DFT results

Crystal; Symmetry; Case; experiment; Functional; Remark; Result
Ag2InGaTe4; I-4; Te vacancy; -; DD-RSH-CAM; -; "(2+/0) transition level above the valence band 0.34 eV; (2+/0) transition level below the conduction band 1.07 eV; (0/1-) acceptor level above the valence band 0.89 eV; (0/1-) acceptor level below the conduction band 0.52 eV; (1-/2-) double acceptor level above the valence band 1.00 eV; (1-/2-) double acceptor level below the conduction band 0.41 eV"
Be2NpI8; C2/m, No. 12; -; -; r²SCAN+rVV10; -; "cohesive energy (E_coh) 3.01 eV per atom; ρ 5.05 g/cm^3; ΔHf (incl. SOC) -0.785 eV per atom"
FeGa7(BAs4O16)(AsO4)5; C2, No. 5; -; -; r²SCAN; -; E_f -1.63 eV per atom
Ti2Nb2CoAl7; Imm2; -; -; SevenNet-l3i5 (machine-learned potential); -; bulk modulus 130 GPa
Cr3AlC2 MAX phase; -; non-spin-polarized; -; r²SCAN; -; "ρ 5.64 g/cm^3; cohesive energy (E_coh) 4.83 eV per atom; total density of states (TDOS) at EF 1.203 per eV per atom"
C18H12Lu2O14; P-1, No. 2; C vacancy, 2i Wyckoff site with reduced coordinates (0.13, 0.45, 0.08); -; r²SCAN+rVV10 with HSE06 band edges; further charges may be stable; "number of unpaired electrons per defect of charge +1 1; number of unpaired electrons per defect of charge 0 0.00; number of unpaired electrons per defect of charge -1 1"
SrAu2SiSe4; I222; (100) surface, 9.8 Å film; -; PBEsol+D3; -; valence band maximum below the vacuum level 5.18 eV
Cs3RbK2As2; P3m1, No. 156; -; -; r²SCAN+rVV10; -; "EFG Vzz (Rb) -2.73 ×10²¹ V/m²; EFG asymmetry parameter η at the Rb site 0.00; Rb quadrupolar coupling constant CQ (absolute value) 8.83 MHz; highest Rb NQR frequency 4.41 MHz"
C18H18ClFeN; P-1, No. 2; -; -; r²SCAN+rVV10; -; "n(N 2p) per atom summed over filled states 3.1; occupied N 2p band center relative to the valence band maximum -4.90 eV; n(H 1s) per atom summed over filled states 0.7; occupied H 1s band center relative to the valence band maximum -6.62 eV; n(Fe 3d) per atom summed over filled states 6.7; occupied Fe 3d band center relative to the valence band maximum -0.59 eV"
CuMnCl3I; P1; -; -; DFT-LDA; -; maximum local spin moment 3.541 Bohr magnetons
BaMg(TeO3)2; R-3, No. 148; -; -; DD-RSH-CAM with spin-orbit coupling; -; calculated excess of the smallest direct bandgap over the fundamental bandgap at the DD-RSH-CAM level 0.00 eV
SnO; Cmce, No. 64; -; SnO (P4/nmm): band gap 0.7 eV; r²SCAN+SOC; -; bandgap (r2SCAN, SOC included) 1.66 eV
Cu2ZnSiTe3S; Cm, No. 8; N-for-S substitution; -; HSE; -; "(0/1-) acceptor level above the valence band 0.03 eV; (0/1-) acceptor level below the conduction band 1.07 eV"
Y2O2Te; P63/mmc, No. 194; -; -; r²SCAN; -; "EFG Vzz (Te) 15.2 ×10²¹ V/m²; EFG asymmetry parameter η at the Te site 0.00"
alpha-Sn; -; -1% (111) biaxial strain; -; HSE; -; density of states N(E) averaged over approximately EF ± 0.2 eV 0.008 states/eV per atom
Ta5Pd2; I4/mmm, No. 139; -; -; r²SCAN; -; "color coordinate L* 77; redness (a*) -3; yellowness (b*) 0.00; C* value in CIELAB color space 3"
PbZrO4; I41md, No. 109; 300 K; -; r²SCAN; -; "κ_lat 10 W/m-K; isotopically pure lattice thermal conductivity 10 W/m-K; lattice contribution to the thermal conductivity with 100 nm grains 6.6 W/m-K; lattice contribution to the thermal diffusivity 4.1 mm²/s; CV 2.47 MJ/(m³ K); heat-capacity-weighted mean anharmonic linewidth relative to frequency (%) 2.1"
ML GeS contacted by NbSe2; -; -; -; r²SCAN+rVV10; -; "work per unit area to rigidly separate the interface 0.327 J m-2; monolayer–substrate separation 3.17 Å; work function Φ of the contact 5.75 eV; shift of the vacuum level caused by the 2D overlayer -0.420 eV"
Pt3Ni2Au; P4/mmm, No. 123; -; -; SevenNet-0 (machine-learned potential); -; bulk modulus 199 GPa
monoclinic ZrO2; -; complex of a Sr-for-Zr substitution and a Sr-for-Zr substitution; -; r²SCAN; "the host may rearrange around Sr_Zr–Sr_Zr(0); the host may rearrange around Sr_Zr–Sr_Zr(-2)"; (0/2-) transition level above the valence band 0.71 eV
Ca5Zr3Ge7TeO28; P2/m; -; -; r²SCAN; -; calculated E_gap 3.39 eV
TaMo2Se6; Cm, No. 8; -1.6% (001) biaxial strain; -; r²SCAN+D3(BJ); -; "maximum first-shell bond length around selenium 2.569 Å; out-of-plane strain normal to (001) 0.856 %"
ML Bi2Se3 contacted by CoSi2(111); -; -; -; r²SCAN+rVV10 with HSE06 band edges; this method failed a lab check: a barrier's change between two contacts, against spectra; hole Schottky barrier 1.306 eV
Li(N2H4)2(BH4); Pca21, No. 29; -; -; r²SCAN+rVV10; -; "energy above hull (E_hull) 223 meV per atom; cohesive energy (E_coh) 3.30 eV per atom; ρ 1.03 g/cm^3"